{"formula": "SmNi2Si2", "sg": "I4/mmm", "case": "(104) surface, no spin", "xc": "DFT (PBEsol)", "surface energy per unit area [J m-2]": 1.75}
{"formula": "C₁₇H₁₅NO₄", "sg": "P1, triclinic", "case": "at 1.5 GPa", "xc": "rVV10", "remark": "doubtful: the cell isn't fully relaxed", "cell volume per atom [Å3/atom]": 8.6, "observed": "C17H15NO4 (P1) at ambient pressure: volume = 10.02 Å³/atom (293 K, diffraction)"}